DFT results

Q: What does r2SCAN+rVV10 give for MnTe (space group #216)?
A: The volume is 30.9 Å³/atom.
Measurements on MnTe (P63/mmc) find a volume of 25.20 Å³/atom (diffraction).

Q: What does r2SCAN+rVV10 give for PbICl (space group #62)?
A: The volume is 30.1 Å³/atom.

Task: estimate the DFT-r2SCAN result for LiPN2 (space group P43212).
Answer: volume 9.4 Å³/atom
Measurements on LiPN2 (I-42d) find a volume of 9.31 Å³/atom (diffraction).

Q: What does DFT-r2SCAN give for α-Nb2C (space group #62)?
A: The volume is 14.1 Å³/atom.

Q: What does HSE06+D3 give for AgHg2InS4 (space group Cm)?
A: The volume is 24.4 Å³/atom.

Q: What does DFT-r2SCAN give for Ba2BiVN4 (space group P4mm)?
A: The volume is 18.0 Å³/atom.

Task: estimate the DFT-HSE06 result for YPd5Al4 (space group #123).
Answer: volume 15.5 Å³/atom

Q: What does DFT-r2SCAN give for V6Ru5Ir (space group #10)?
A: The volume is 13.5 Å³/atom.